Formula, Space group, System, expt., Functional, Calculated band gap [eV]
CeMn2I8, C2/m, -, -, HSE06 hybrid DFT, 1.6
ThAu2Al2, P4/nmm, -, -, r2SCAN meta-GGA, 0.0
brannerite-type zinc metavanadate, C2/m, -, "band gap = 2.09 eV (powder, diffuse reflectance)", GW (G₀W₀@r2SCAN), 4.0
Rb5IO6, C2/m, -, -, HSE06 hybrid DFT, 3.2
Rb2Na(CO3)2, R-3m, -, -, HSE06 hybrid DFT, 0.0
Hf2PtNiSi2, R3m, using the Ti2PtNiSi2 cell parameters, -, B3LYP, 1.8
NaCeP2O7, Pnma, -, -, HSE06 hybrid DFT, 4.7
NaZnAlS3, Cc, -, -, TASK, 5.3